Computed values

evGW@r2SCAN predicts that trigonal CaAg$_{2}$S$_{2}$ in No. 164 (under 5 GPa pressure) has a calculated smallest valence-to-conduction band gap at the same k-point of 2.217 eV and a median of the optical transition energies of 6.825 eV.
HSE06 hybrid DFT predicts that tetragonal ordered AgGa$_{0.5}$Al$_{0.5}$Se$_{2}$ in No. 121 has a calculated smallest valence-to-conduction band gap at the same k-point of 1.314 eV and a hole conductivity effective mass (directional harmonic mean) of 0.340 mₑ.
HSE06 hybrid DFT predicts that Cu2HgBrCl2I in P1 (-0.8% biaxial strain in the (001) plane) has a calculated smallest valence-to-conduction band gap at the same k-point of 1.783 eV, a strain-induced change in total energy of 0.258 meV/atom and a ⟨σ$_{∥}$⟩ (tension positive) of -0.179 GPa.
evGW0@r2SCAN predicts that triclinic KGaBr$_{6}$ in No. 1 has a calculated smallest valence-to-conduction band gap at the same k-point of 5.527 eV.
WC gives Sn2BiScSe2S3 in Cm (+1.2% biaxial strain in the (001) plane) a calculated smallest valence-to-conduction band gap at the same k-point of 0.717 eV.
HSE06 hybrid DFT gives monoclinic Cu$_{2}$HgSnSTe$_{3}$ in No. 8 (under 3 GPa pressure) (remark: doubtful) a calculated smallest valence-to-conduction band gap at the same k-point of 0.571 eV.
B3PW91 gives rhombohedral BaLa$_{2}$PbO$_{6}$ in No. 148 a calculated smallest valence-to-conduction band gap at the same k-point of 4.636 eV and a median of the optical transition energies of 9.652 eV.
DFT (PBEsol) predicts that α-V$_{2}$O$_{5}$ (applied [010]–[100] shear of +2.25%) has a calculated smallest valence-to-conduction band gap at the same k-point of 2.084 eV. When unstrained V2O5 (Pmmn) is measured, the smallest direct gap is 2.3 eV (powder, diffuse reflectance).
DD-r2SCANH gives monoclinic ordered Mo$_{0.75}$W$_{0.25}$O$_{3}$ in No. 8 (under 4 GPa pressure) a calculated smallest valence-to-conduction band gap at the same k-point of 2.808 eV.
HSE06 hybrid DFT predicts that triclinic BeCu$_{2}$SnSeS$_{3}$ in No. 1 (under 20 GPa pressure) has a calculated smallest valence-to-conduction band gap at the same k-point of 2.126 eV.
AM05 gives tetragonal ordered Mg$_{0.25}$Zn$_{0.75}$Se in No. 115 a calculated smallest valence-to-conduction band gap at the same k-point of 1.544 eV.
DSH+SOC gives orthorhombic Hg$_{7}$O$_{3}$Cl$_{2}$ in No. 57 (-2% biaxial strain parallel to (001)) a calculated smallest valence-to-conduction band gap at the same k-point of 2.253 eV.
HISS+SOC gives a (110)-oriented surface of chalcopyrite CdSnSb$_{2}$ (13.8 Å thin film) a calculated smallest valence-to-conduction band gap at the same k-point of 0.979 eV.
vdW-DF2 predicts that cubic Rb$_{2}$SiH$_{6}$ in No. 225 (-2% biaxial strain parallel to (111)) has a calculated smallest valence-to-conduction band gap at the same k-point of 2.760 eV.
r2SCANh gives tetragonal B$_{3}$N$_{2}$P in No. 119 a calculated smallest valence-to-conduction band gap at the same k-point of 2.615 eV.
HSE06 hybrid DFT predicts that cubic Ba$_{2}$ZrGeO$_{6}$ in No. 225 (cell parameters taken from Ba$_{2}$ZrSnO$_{6}$) has a calculated smallest valence-to-conduction band gap at the same k-point of 4.648 eV.
HSE06 hybrid DFT gives monoclinic RbPF$_{6}$ in No. 12 a calculated smallest valence-to-conduction band gap at the same k-point of 9.748 eV.
HSE03 gives an ultrathin sheet of monoclinic Hf$_{2}$ZrSnS$_{8}$ in No. 6 (1-layer-thick film) a calculated smallest valence-to-conduction band gap at the same k-point of 2.086 eV.
HSE06 hybrid DFT predicts that a (101)-oriented surface of rutile WO$_{2}$ in No. 136 (4.7 Å thin film) (remark: doubtful) has a calculated smallest valence-to-conduction band gap at the same k-point of 0.968 eV.
MS1 gives orthorhombic BaSr$_{2}$S$_{3}$ in No. 71 a calculated smallest valence-to-conduction band gap at the same k-point of 2.384 eV.
HSE06 hybrid DFT predicts that hexagonal Sr$_{6}$Ca$_{6}$SnSi$_{5}$ in No. 174 (-1.5% biaxial strain parallel to (0001)) has a calculated smallest valence-to-conduction band gap at the same k-point of 0.417 eV.
r2SCAN meta-GGA predicts that the (001) surface of SrMgGe in Pnma (12.7 Å film) (remark: doubtful: the gap is so narrow that the bands may be crossed or inverted) has a calculated smallest valence-to-conduction band gap at the same k-point of 0.142 eV.
r2SCAN+D3(BJ) predicts that monoclinic CCl$_{3}$F$_{3}$Si in No. 12 (uniaxial strain ε = +2.4% along [100]) has a calculated smallest valence-to-conduction band gap at the same k-point of 6.859 eV.
DD-r2SCANH predicts that tetragonal BeMgZn$_{2}$S$_{4}$ in No. 111 (-1.5% biaxial strain parallel to (100)) has a calculated smallest valence-to-conduction band gap at the same k-point of 4.874 eV.
HSEsol gives BaCuBiSe3 in P21/m a calculated smallest valence-to-conduction band gap at the same k-point of 1.538 eV.
HSE06+D3 gives orthorhombic CSe$_{2}$ in No. 62 a calculated smallest valence-to-conduction band gap at the same k-point of 3.425 eV and a hole conductivity effective mass (directional harmonic mean) of 1.559 mₑ.
DSH gives cubic TiIrBi in No. 216 a calculated smallest valence-to-conduction band gap at the same k-point of 0.996 eV.
PBE0 predicts that monoclinic MgWS$_{4}$ in No. 13 (-3% biaxial strain parallel to (100)) has a calculated smallest valence-to-conduction band gap at the same k-point of 1.340 eV.
DSH predicts that rhombohedral CaSc$_{2}$ZrO$_{6}$ in No. 148 has a calculated smallest valence-to-conduction band gap at the same k-point of 7.923 eV.
HSE06 hybrid DFT gives rhombohedral Cd$_{3}$Al$_{2}$Se$_{6}$ in No. 146 (cell parameters taken from Zn$_{3}$Al$_{2}$Se$_{6}$) a calculated smallest valence-to-conduction band gap at the same k-point of 2.538 eV.
DSH gives rhombohedral LaKSeTe in No. 160 (cell parameters taken from LaTlSeTe) a calculated smallest valence-to-conduction band gap at the same k-point of 3.470 eV.
r2SCAN meta-GGA predicts that tetragonal MgZnGeS$_{4}$ in No. 82 (+2.4% strain along the [110] axis, no transverse cell relaxation) has a calculated smallest valence-to-conduction band gap at the same k-point of 2.752 eV.